Task: estimate the SevenNet-0 (machine-learned potential) result for SrIr2O6 in P-31m, No. 162 (+3.6% shear strain between [11-20] and [1-100]) (remark: without LO-TO splitting).
Answer: highest Γ-point phonon frequency 559 1/cm

Task: estimate the r²SCAN+U result for CaV2O5 in Pmmn, No. 59 (remark: without LO-TO splitting).
Answer: highest Γ-point phonon frequency 943 1/cm
As measured, it has a highest zone-centre phonon of 956 cm⁻¹ (unpolarized infrared reflectivity).

Task: estimate the PET-OMAD-S (machine-learned potential) result for alpha-quartz SiO2 in P3221 (remark: without LO-TO splitting).
Answer: highest Γ-point phonon frequency 1125 1/cm
Experiment gives it a highest zone-centre phonon of 1157 cm⁻¹ (1.5 K, infrared reflectivity fit).

Q: What does HSE06 give for Sc2S3 in Pbcn (remark: without LO-TO splitting)?
A: The highest Γ-point phonon frequency is 349 1/cm.

Q: What does r2SCAN give for Ca6HfO8 in Fm-3m, No. 225 (remark: without LO-TO splitting)?
A: The highest Γ-point phonon frequency is 618 1/cm.

Q: What does rev-vdW-DF2 give for HfZrSnSe6 in P312, No. 149 (remark: without LO-TO splitting)?
A: The highest Γ-point phonon frequency is 228 1/cm.

Task: estimate the PET-OMat-S (machine-learned potential) result for Nb2Cu5Al in Pmmm (remark: without LO-TO splitting).
Answer: highest Γ-point phonon frequency 311 1/cm

Task: estimate the r2SCAN result for InGeSb in R3m (remark: without LO-TO splitting).
Answer: highest Γ-point phonon frequency 184 1/cm

Task: estimate the SG4 result for Ti2Rh in I4/mmm, No. 139 (-1.2% biaxial strain in the (001) plane) (remark: without LO-TO splitting).
Answer: highest Γ-point phonon frequency 352 1/cm

Task: estimate the HSE06 result for V3Ta2Al in P4/mmm, No. 123 (remark: without LO-TO splitting).
Answer: highest Γ-point phonon frequency 331 1/cm

Task: estimate the r2SCAN result for InGa5B2Sb8 in R3m, No. 160 (-3% uniaxial strain along [11-20]) (remark: without LO-TO splitting).
Answer: highest Γ-point phonon frequency 545 1/cm

Task: estimate the r2SCAN result for strontium disulfate (SrS2O7) in P-1, No. 2 (remark: without LO-TO splitting).
Answer: highest Γ-point phonon frequency 1343 1/cm

Task: estimate the PET-OMAD-S (machine-learned potential) result for CdHg4Te5 in I-4, No. 82 (remark: without LO-TO splitting).
Answer: highest Γ-point phonon frequency 147 1/cm
When Hg0.8Cd0.2Te (alloy, F-43m) is measured, the highest zone-centre phonon is 151.5 cm⁻¹ (film, 300 K, far-infrared reflectivity).

Q: What does PET-OMAD-S (machine-learned potential) give for CaAg4ZnGa2 in R-3m, No. 166 (remark: without LO-TO splitting)?
A: The highest Γ-point phonon frequency is 211 1/cm.

Q: What does PET-MAD-S 1.6 (machine-learned potential) give for LaTiIr2Ga in I-4m2, No. 119 (remark: without LO-TO splitting)?
A: The highest Γ-point phonon frequency is 235 1/cm.

Q: What does PET-OMat-S (machine-learned potential) give for A15 Zr3Au (remark: without LO-TO splitting)?
A: The highest Γ-point phonon frequency is 231 1/cm.

Q: What does r2SCAN give for Y2AuAg in Amm2, No. 38 (remark: without LO-TO splitting)?
A: The highest Γ-point phonon frequency is 155 1/cm.

Q: What does PBEsol give for CdHgZn2S4 in I-4 (on the lattice of CdHgZn2Se4) (remark: without LO-TO splitting)?
A: The highest Γ-point phonon frequency is 249 1/cm.

Task: estimate the MEAM (force field) result for CoPt8 in I4/mmm, No. 139 (at 10 GPa) (remark: without LO-TO splitting).
Answer: highest Γ-point phonon frequency 201 1/cm

Q: What does PBEsol give for GaAlP2 in R-3m, No. 166 (+1% biaxial strain in the (0001) plane) (remark: without LO-TO splitting)?
A: The highest Γ-point phonon frequency is 457 1/cm.

Task: estimate the HSE06 result for Pt2AuZn3 in P4/mmm, No. 123 (remark: without LO-TO splitting).
Answer: highest Γ-point phonon frequency 209 1/cm

Q: What does r²SCAN+rVV10 give for holmium(III) selenide (Ho2Se3) in Fddd, No. 70 (remark: without LO-TO splitting)?
A: The highest Γ-point phonon frequency is 210 1/cm.

Q: What does r2SCAN give for Ag2CrTi2S6 in C2/m, No. 12 (remark: has imaginary modes; without LO-TO splitting)?
A: The highest Γ-point phonon frequency is 374 1/cm.

Task: estimate the PET-OMat-S (machine-learned potential) result for Al5P2AsSb2 in R3m (-2% biaxial strain in the (0001) plane) (remark: without LO-TO splitting).
Answer: highest Γ-point phonon frequency 430 1/cm